Computed values

Within r2SCAN meta-GGA, Pt deposited on GaAs(100) is found to have an energy per unit interface area of -0.88 J/m2.
LaBi(100) (Fm-3m)/Y6WO12(11-20) (R-3) was studied in r2SCAN+rVV10, where its shortest distance across the interface equals 2.38 angstrom and its interface dipole equals 2.44 eV.
monoclinic BaBiSe3 (C2/m) was studied in r2SCAN+rVV10, where its computed electronic band gap equals 1.18 eV. In the lab, BaBiSe3 (orthorhombic BaBiSe3 type, P212121) shows a band gap of 0.9 eV (powder, 300 K, diffuse reflectance).
Y6Ir2Te3Se (C2/m) was studied in r2SCAN+rVV10, where its maximum ρλ over the transport axes equals 83.7 ×10⁻¹⁶ Ω m².
Within r2SCAN+U, orthorhombic Y3Ti4O12 (Pnma) is found to have a computed smallest direct gap of 0.96 eV.
tetragonal CeYCu2O2Te2 (P4mm) was studied in r2SCAN meta-GGA, where its conduction-band effective mass equals 1.40 m₀.
Ca2FeTeO6 (P-1) was studied in r2SCAN+U and HSE06, where its highest LO frequency of the IR-active modes equals 776 1/cm.
Within r2SCAN meta-GGA, tetragonal HfTa2Ru3 (P4/mmm) is found to have an unscreened Drude plasma frequency ħω_p of 4.80 eV, a minimum unscreened plasma energy over polarizations of 4.24 eV, a lowest plasmon frequency of 15.95 eV, a solar absorptance αs (opaque) of 45 %, a daylight transmission at 10 nm thickness of 22 % and a spectral extent of optical hyperbolicity of 0.00 eV.
Within r2SCAN meta-GGA, CaHf2TeO8 (Cmmm) is found to have a ΔE_hull of 59 meV per atom, a cohesive energy of 6.14 eV per atom, a mass density of 7.15 g/cm³ and a SOC-corrected formation energy of -2.815 eV per atom.
Within r2SCAN+rVV10, NaAu2Sb2 (C2/m) is found to have a gold 5d occupation number per atom of 9.7, an Au 5d-band center vs. EF (occupied states) of -4.61 eV, an antimony 5s occupation number per atom of 1.8, a Sb 5s-band center vs. EF (occupied states) of -9.32 eV, an antimony 5p occupation number per atom of 3.6 and a Sb 5p-band center vs. EF (occupied states) of -3.04 eV.
tetragonal Y5RuCu4 (P4/mmm) was studied in r2SCAN meta-GGA, where its abs. cross section per particle volume (small sphere in water, 400–700 nm) equals 26 μm²/μm³ and its abs. cross section per particle volume (small sphere in water, 700–1350 nm) equals 7.7 μm²/μm³.
orthorhombic SrRu2Ga3 (Cmcm) was studied in r2SCAN meta-GGA, where its DOS at the Fermi level equals 0.52 per eV per atom.
Within HSE06+SOC, pyrargyrite silver thioantimonite is found to have an undoped electrical conductivity over relaxation time at 900 K of 0.00024 ×10¹⁸ per Ω m s.
Within r2SCAN+rVV10, Mg(0001) on Sb2O3(100) (valentinite structure) (remark: this method failed its lab check) is found to have an interface separation energy of 0.31 J/m2, an effective work of adhesion min(W_sep, 2γ_metal) of 0.31 J/m2 and an equilibrium contact angle of 123 degrees.
trigonal Rb2PuAs2O6 (P-3m1) was studied in r2SCAN+U, where its NN As–O separation equals 1.77 angstrom, its NN Pu–O separation equals 2.24 angstrom and its NN Rb–O separation equals 3.01 angstrom.
Within r2SCAN meta-GGA, ZnSb2O6 (P42/mnm) is found to have an absolute value of eQV_zz/h at the antimony nucleus of 56.2 MHz and a highest zero-field quadrupole resonance frequency of the Sb nuclei of 16.8 MHz.
Tl2U2Se5 (Cmce) was studied in r2SCAN+rVV10, where its ΔE_hull equals 9 meV per atom, its cohesive energy equals 4.54 eV per atom and its mass density equals 8.51 g/cm³.
Within r2SCAN+rVV10, the 121Sb Mössbauer effect in orthorhombic La6SbP4 (Cmcm) is found to have an isomer shift at Sb nuclei (InSb standard) of 1.15 mm/s, an eQV_zz(Sb) of 3.74 mm/s, a zz component of the Sb electric-field-gradient tensor in its principal axis system of -8.52 ×10²¹ V/m² and an asymmetry parameter of the electric field gradient at Sb of 0.66.
Within r2SCAN meta-GGA, alpha-PbO2-type GeO2 (Pbcn) is found to have a bulk modulus of 263 GPa. When it is measured, the bulk modulus is 256 GPa (powder, diamond-anvil X-ray diffraction).
Within r2SCAN meta-GGA, Mg2Ag7Zn2 (Imm2) is found to have a DOS at the Fermi level of 0.27 per eV per atom.
GaN/In0.0625Al0.1875Ga0.75N on GaN(0001) was studied in HSE06+SOC (remark: this method failed a lab check: barrier for holes), where its band offset VBM(GaN) − VBM(In0.0625Al0.1875Ga0.75N) equals 0.043 eV.
monoclinic ordered In0.25Al0.75P0.5Sb0.5 (Cm) (-1% biaxial strain parallel to (001)) was studied in r2SCAN meta-GGA, where its frequency of the lowest Γ-point optical mode (negative values denote imaginary frequencies) equals 53.83 1/cm.
rhombohedral Cr4SnSe8 (R-3m) (300 K) was studied in r2SCAN meta-GGA (remark: metallic, and in good metals electrons carry most of the heat; the lattice part leaves out scattering by electrons, so may be too high), where its phonon thermal conductivity in the a direction inside one 100 nm grain equals 2.2 W/mK, its intragranular κ_lat along the b axis (grain size 100 nm) equals 2.2 W/mK and its intragranular κ_lat along the c axis (grain size 100 nm) equals 0.64 W/mK.
tetragonal Ta4Fe5Zn (P4/mmm) was studied in r2SCAN meta-GGA, where its NN Fe–Zn separation equals 2.58 angstrom and its NN Ta–Fe separation equals 2.58 angstrom.